Within r2SCAN meta-GGA, tetragonal Sr2Ni3IrSn4 (#115) is found to have a shear modulus of 35.1 GPa, a Young's modulus of 92.8 GPa, a Poisson ratio of 0.32, a density of 8.04 g/cm³, a hydrostatic bulk modulus of 87.5 GPa and a universal anisotropy index of 0.18. Within r2SCAN meta-GGA, tetragonal Nb3Mo2 (#139) is found to have a shear modulus of 63.9 GPa, a Young's modulus of 174 GPa, a Poisson ratio of 0.36, a density of 9.23 g/cm³, a hydrostatic bulk modulus of 213 GPa and a universal anisotropy index of 1.4. Within r2SCAN meta-GGA, orthorhombic YNiGeSi (#63) is found to have a shear modulus of 61.1 GPa, a Young's modulus of 157 GPa, a Poisson ratio of 0.28, a density of 6.15 g/cm³, a hydrostatic bulk modulus of 119 GPa and a universal anisotropy index of 0.19. Within r2SCAN meta-GGA, Ti8Ru3Pd (P4/mmm) is found to have a shear modulus of 82.8 GPa, a Young's modulus of 213 GPa, a Poisson ratio of 0.29, a density of 7.15 g/cm³, a hydrostatic bulk modulus of 168 GPa and a universal anisotropy index of 0.14. orthorhombic CsY3ThNi3C9 (#31) was studied in r2SCAN meta-GGA, where its shear modulus equals 40 GPa and its Young's modulus equals 106 GPa. Experiment gives Yb2Si2O7 (C2/m) a shear modulus of 62 GPa and a Young's modulus of 162 GPa. Yb2Si2O7 (C2/m) was studied in r2SCAN meta-GGA, where its shear modulus equals 67 GPa and its Young's modulus equals 175 GPa. TiSe5 (Cmcm) was studied in r2SCAN meta-GGA, where its shear modulus equals 13 GPa and its Young's modulus equals 33 GPa. Within r2SCAN meta-GGA, tetragonal Ca2RhSn8 (#123) is found to have a shear modulus of 26.6 GPa, a Young's modulus of 69.6 GPa, a Poisson ratio of 0.31, a density of 6.81 g/cm³, a hydrostatic bulk modulus of 59.6 GPa and a universal anisotropy index of 0.07. Within r2SCAN meta-GGA, rhombohedral SrCaY2In4 (#166) is found to have a shear modulus of 23.2 GPa, a Young's modulus of 59.7 GPa, a Poisson ratio of 0.29, a density of 5.58 g/cm³, a hydrostatic bulk modulus of 47.4 GPa and a universal anisotropy index of 2.9. Zr2CuSi4 (Cmcm) was studied in r2SCAN meta-GGA, where its shear modulus equals 98 GPa and its Young's modulus equals 238 GPa. Within r2SCAN meta-GGA, cubic CaYAgIn (#216) is found to have a shear modulus of 22.7 GPa, a Young's modulus of 59.7 GPa, a Poisson ratio of 0.32, a density of 5.66 g/cm³, a hydrostatic bulk modulus of 54.1 GPa and a universal anisotropy index of 3.2. tetragonal Ti4CrBi2 (#140) was studied in r2SCAN+rVV10, where its shear modulus equals 52 GPa and its Young's modulus equals 128 GPa. tetragonal Li3Sc2 (#139) was studied in r2SCAN meta-GGA, where its shear modulus equals 15 GPa and its Young's modulus equals 39 GPa. Within r2SCAN+rVV10, tetragonal CuAl5Te8 (#111) is found to have a shear modulus of 22.4 GPa, a Young's modulus of 56.2 GPa, a Poisson ratio of 0.26, a density of 4.80 g/cm³, a hydrostatic bulk modulus of 38.7 GPa and a universal anisotropy index of 0.85. Within r2SCAN meta-GGA, tetragonal Sc2PtAl (#123) is found to have a shear modulus of 51.1 GPa, a Young's modulus of 133 GPa, a Poisson ratio of 0.30, a density of 7.03 g/cm³, a hydrostatic bulk modulus of 108 GPa and a universal anisotropy index of 1.1. monoclinic BaSi2TeO8 (#12) was studied in r2SCAN meta-GGA, where its shear modulus equals 48.2 GPa, its Young's modulus equals 118 GPa, its Poisson ratio equals 0.22, its density equals 4.40 g/cm³, its hydrostatic bulk modulus equals 59.0 GPa and its universal anisotropy index equals 1.1. When Na2SbF5 (P212121) is measured, the density is 3.541 g/cm³ (orthorhombic, X-ray). orthorhombic Na2SbF5 (#19) was studied in r2SCAN meta-GGA, where its shear modulus equals 12.6 GPa, its Young's modulus equals 31.6 GPa, its Poisson ratio equals 0.25, its density equals 3.59 g/cm³, its hydrostatic bulk modulus equals 20.9 GPa and its universal anisotropy index equals 0.21. rhombohedral ZnIn2SnO6 (#146) was studied in r2SCAN meta-GGA, where its shear modulus equals 62.3 GPa, its Young's modulus equals 166 GPa, its Poisson ratio equals 0.33, its density equals 7.02 g/cm³, its hydrostatic bulk modulus equals 163 GPa and its universal anisotropy index equals 0.56. Within r2SCAN meta-GGA, Mg3ZnO4 (P4/mmm) is found to have a shear modulus of 118 GPa and a Young's modulus of 288 GPa. Ca2CuO3 (Immm) was studied in r2SCAN+rVV10, where its shear modulus equals 74 GPa and its Young's modulus equals 186 GPa. orthorhombic TiGe (#62) was studied in r2SCAN meta-GGA, where its shear modulus equals 78 GPa and its Young's modulus equals 198 GPa. Within r2SCAN meta-GGA, monoclinic Co2O3 (#12) is found to have a shear modulus of 70 GPa and a Young's modulus of 186 GPa. CuNbO3F (P-1) was studied in r2SCAN+U, where its shear modulus equals 45 GPa and its Young's modulus equals 117 GPa. Within r2SCAN meta-GGA, monoclinic LiTaSiO5 (#14) is found to have a shear modulus of 66.5 GPa, a Young's modulus of 171 GPa, a Poisson ratio of 0.29, a density of 5.15 g/cm³, a hydrostatic bulk modulus of 132 GPa and a universal anisotropy index of 1.2. tetragonal Li2CaGeO4 (#121) was studied in r2SCAN meta-GGA, where its shear modulus equals 51.4 GPa, its Young's modulus equals 130 GPa, its Poisson ratio equals 0.27, its density equals 3.66 g/cm³, its hydrostatic bulk modulus equals 85.4 GPa and its universal anisotropy index equals 1.1. hexagonal Rb2SnSi3O9 (#176) was studied in r2SCAN meta-GGA, where its shear modulus equals 49.9 GPa, its Young's modulus equals 124 GPa, its Poisson ratio equals 0.24, its density equals 4.02 g/cm³, its hydrostatic bulk modulus equals 79.0 GPa and its universal anisotropy index equals 0.11. orthorhombic YTa3N6 (#26) was studied in r2SCAN meta-GGA, where its shear modulus equals 137 GPa and its Young's modulus equals 352 GPa. tetragonal Y4Ru3Rh (#123) was studied in r2SCAN meta-GGA, where its shear modulus equals 50.6 GPa, its Young's modulus equals 133 GPa, its Poisson ratio equals 0.31, its density equals 8.08 g/cm³, its hydrostatic bulk modulus equals 119 GPa and its universal anisotropy index equals 0.38. Within r2SCAN meta-GGA, cubic Hf4Co7Si6 (#229) is found to have a shear modulus of 131 GPa, a Young's modulus of 323 GPa, a Poisson ratio of 0.23, a density of 9.63 g/cm³, a hydrostatic bulk modulus of 200 GPa and a universal anisotropy index of 0.21. Within r2SCAN+rVV10, Bi4SeS2 (R-3m) is found to have a shear modulus of 17.7 GPa, a Young's modulus of 46.0 GPa, a Poisson ratio of 0.30, a density of 7.97 g/cm³, a hydrostatic bulk modulus of 34.6 GPa and a universal anisotropy index of 2.9. Measurements on Ag2GeS3 (Cmc21) find a density of 4.828 g/cm³ (orthorhombic, calculated from lattice parameters, X-ray). Within r2SCAN meta-GGA, orthorhombic Ag2GeS3 (#36) is found to have a shear modulus of 14.4 GPa, a Young's modulus of 39.8 GPa, a Poisson ratio of 0.38, a density of 4.76 g/cm³, a hydrostatic bulk modulus of 55.5 GPa and a universal anisotropy index of 0.26. Within r2SCAN meta-GGA, ZrCu2Al4 (P21/m) is found to have a shear modulus of 71.6 GPa, a Young's modulus of 178 GPa, a Poisson ratio of 0.24, a density of 5.05 g/cm³, a hydrostatic bulk modulus of 113 GPa and a universal anisotropy index of 0.53.